{"compound": "RbNaCu2O4", "space_group": "Pmmn", "method": "r²SCAN+rVV10", "elastic shear modulus [GPa]": 20, "elastic modulus (E) [GPa]": 51}
{"compound": "CsFe2P5O16", "space_group": "Pc", "method": "r²SCAN+U", "calculated electronic band gap [eV]": 2.99}
{"compound": "LiMn4CrO6", "space_group": "C2", "system": "double counting: following, kelvin: 600", "method": "PBEsol+DMFT at 600 K, paramagnetic", "paramagnetic DFT+DMFT gap [eV]": 3.0, "max. long-lived local moment mz (DMFT, PM phase) [μB]": 4.8, "max. local √⟨m_z²⟩ (DMFT) [μB]": 4.85}
{"compound": "BiCdO2Br", "space_group": "I4mm", "method": "HSE06+D3", "calculated minimum direct energy gap [eV]": 2.93, "theoretical density [g/cm³]": 7.89, "E_compound − E_competing phases [meV atom⁻¹]": 49}
{"compound": "orthorhombic SrSnO3", "space_group": "Pnma", "method": "DFT-r2SCAN", "theoretical density [g/cm³]": 6.37, "E_compound − E_competing phases [meV atom⁻¹]": -39, "cohesive energy Ec [eV atom⁻¹]": 5.20, "measured": "density = 6.434 g/cm³ (perovskite, from unit-cell volume)"}
{"compound": "Sr4Cl5F3", "space_group": "Pm", "method": "DFT-r2SCAN", "heat of formation [eV atom⁻¹]": -3.36}
{"compound": "Pb2CuIn3S7", "space_group": "Cm", "method": "r²SCAN, of the electrons alone, at long wavelengths", "n": 3.119, "birefringence δ": 0.203}
{"compound": "BaAu2S2", "space_group": "I4/mmm", "method": "PET-OMat-S (machine-learned potential)", "average volume per atom [A^3/atom]": 22.9, "measured": "BaAu2S2 (I41/amd): volume = 26.10 Å³/atom (293 K, diffraction)"}
{"compound": "PdBr4", "space_group": "Cmmm", "method": "rev-vdW-DF2", "average volume per atom [A^3/atom]": 26.1}
{"compound": "Sr2Mn2RhSb4", "space_group": "P4mm", "method": "DFT-r2SCAN", "magnetization M [μB/atom]": 0.00}
{"compound": "IrO2", "space_group": "P42/mnm", "system": "at 4.5 GPa", "method": "PBEsol+SOC", "electronic density of states near the Fermi level (within about 0.2 eV) [states/eV per atom]": 0.443}
{"compound": "Pt6Ag2B", "space_group": "Fm-3m", "method": "DFT-r2SCAN", "theoretical density [g/cm³]": 17.23, "cohesive energy Ec [eV atom⁻¹]": 5.24, "DOS at EF [per eV per atom]": 0.79}